* Cs2Au2VTe4 (C222): HSE06 calculated smallest valence-to-conduction band separation at the same k-point 1.06 eV
* MgCd2ZnSe4 (I-4): HSE06 calculated smallest valence-to-conduction band separation at the same k-point 2.23 eV, calculated Eg (with SOC) 2.10 eV
* double perovskite Ba2YSbO6 (Fm-3m): HSE06 calculated smallest valence-to-conduction band separation at the same k-point 5.73 eV
* InOsO4 (P-42_1m): HSE06 calculated smallest valence-to-conduction band separation at the same k-point 1.65 eV
* monoclinic calcium dicarbide-III: HSE06 calculated smallest valence-to-conduction band separation at the same k-point 4.14 eV, ρ_calc 2.19 g/cc, signed distance to the hull of all other phases (positive above) 95 meV per atom; vs expt.: density 2.17 g/cm³ (III, X-ray density)
* ScThI6 (P-31m): HSE06 calculated smallest valence-to-conduction band separation at the same k-point 1.50 eV, calculated Eg (with SOC) 1.43 eV
* HoMnO3 (Pnma): HSE06 (remark: 4f levels left out) calculated smallest valence-to-conduction band separation at the same k-point 1.93 eV; vs expt.: HoMnO3 (P63cm): optical gap 1.35 eV (powder, absorption edge)
* Rb2BaZn2Se4 (C2/m): r2SCAN+rVV10 calculated smallest valence-to-conduction band separation at the same k-point 2.00 eV
* LiBeN2H5F4 (Pna21): HSE06 calculated smallest valence-to-conduction band separation at the same k-point 7.53 eV, calculated Eg (with SOC) 7.53 eV
* CaV4O10 (Pmm2): r2SCAN+U calculated smallest valence-to-conduction band separation at the same k-point 0.36 eV
* La2Nd2O4Se3 (Amm2): r2SCAN (remark: 4f levels left out) calculated smallest valence-to-conduction band separation at the same k-point 1.76 eV
* Cs2BeAlTiO4(AsO4) (Pc): HSE06 calculated smallest valence-to-conduction band separation at the same k-point 5.25 eV, calculated Eg (with SOC) 5.25 eV, ρ_calc 3.80 g/cc, signed distance to the hull of all other phases (positive above) 42 meV per atom